formula, space group, case, experiment, functional, remark, highest-frequency Γ mode without LO–TO splitting [1/cm]
monoclinic hafnium(IV) oxide, -, at 2 GPa, HfO2 (P21/c) at ambient pressure: highest zone-centre phonon 773 cm⁻¹ (Raman scattering), DFT-r2SCAN, without LO-TO splitting, 776
monoclinic Sr3B2Se6, No. 15, -, -, r²SCAN+rVV10, without LO-TO splitting, 764
GaAlNP, R3m, +0.5% biaxial strain in the (0001) plane, -, DFT-r2SCAN, without LO-TO splitting, 684
rhombohedral SiCl3, No. 148, -, -, r²SCAN+D3(BJ), without LO-TO splitting, 619
Ni2Ga2Al, P-3m1, +0.5% biaxial strain in the (0001) plane, -, DFT-PBEsol, without LO-TO splitting, 354
orthorhombic Al2InAs3, No. 44, at 2 GPa, -, DFT-r2SCAN, without LO-TO splitting, 370
In2Al3As3Bi2, R3m, -, -, DFT-PBEsol, without LO-TO splitting, 329
CdZn3O4, I-42m, -, -, DFT-PBEsol, without LO-TO splitting, 519
rhombohedral ordered In0.25Al0.75As0.25Sb0.75, No. 160, in the unit cell of GaAl3AsSb3, -, DFT-HSE06, without LO-TO splitting, 375
L12 PtMn3, -, uniaxial strain ∥ [110]: +1.2%, -, PET-OMat-S (machine-learned potential), "doubtful: the cells may differ in a second way, such as a distortion that only some of them made, so their differences needn't come from the stated change; without LO-TO splitting", 232
CdI2-type nickel(IV) oxide, -, -, -, rVV10, without LO-TO splitting, 617
cubic V2SiO4, No. 227, -, -, r²SCAN+U, without LO-TO splitting, 863
Ag3AuTeSe, R3, -, -, PET-MAD-S 1.6 (machine-learned potential), without LO-TO splitting, 194
rhombohedral Ru4BiY3O14, No. 166, -, -, DFT-r2SCAN, without LO-TO splitting, 686
beta-beryllium monoxide, -, at 2.5 GPa, "BeO (bromellite, P63mc) at ambient pressure: highest zone-centre phonon 1097 cm⁻¹ (Raman)", DFT-PBEsol, without LO-TO splitting, 976
monoclinic Pb5Sb8S17, No. 15, -, -, r²SCAN+rVV10, without LO-TO splitting, 337
orthorhombic TaSr3N3, No. 63, -, -, DFT-r2SCAN, without LO-TO splitting, 780
rhombohedral InHf2S, No. 160, -, -, DFT-PBEsol, without LO-TO splitting, 380
rhombohedral NbS2 (niobium(IV) sulfide), No. 166, -, "NbS2 (3-layer polytype, R3m): highest zone-centre phonon 450 cm⁻¹ (Raman spectroscopy)", DFT (LDA), without LO-TO splitting, 408
orthorhombic Ag2O3 (silver sesquioxide), No. 43, -, -, DFT-r2SCAN, without LO-TO splitting, 578
marcasite-type RuAs2, Pnnm, +3% uniaxial strain along [001], -, DFT-PBEsol, without LO-TO splitting, 302
monoclinic Y2C3N6, No. 12, (001)-plane biaxial strain: -1.5%, -, HISS, without LO-TO splitting, 2184
tetragonal PbSnHf4As6, No. 121, -, -, DFT-PBEsol, without LO-TO splitting, 239
trigonal In4Al2AsBi5, No. 156, in the unit cell of In4Al2AsSb5, -, DFT-r2SCAN, without LO-TO splitting, 307
tetragonal RhTa5, No. 123, (001)-plane biaxial strain: -1%, -, PET-OMat-S (machine-learned potential), without LO-TO splitting, 181
tetragonal TlRbCs2Cl4, No. 139, uniaxial strain ∥ [001]: -2%, -, PBEsol+D3(BJ), without LO-TO splitting, 174
orthorhombic TlHBr, No. 71, -, -, WC, without LO-TO splitting, 4089
tetragonal AuNi2Ti2, No. 127, -, -, SevenNet-l3i5 (machine-learned potential), without LO-TO splitting, 288
tetragonal SnAl4, No. 87, -, -, DFT (LDA), without LO-TO splitting, 262
YMn8Fe4, Cm, -, -, DFT-r2SCAN, without LO-TO splitting, 306
cubic InBiAu, No. 216, -, -, DFT (LDA), without LO-TO splitting, 112
rhombohedral LiIBr2, No. 166, -, -, PET-OMat-S (machine-learned potential), without LO-TO splitting, 205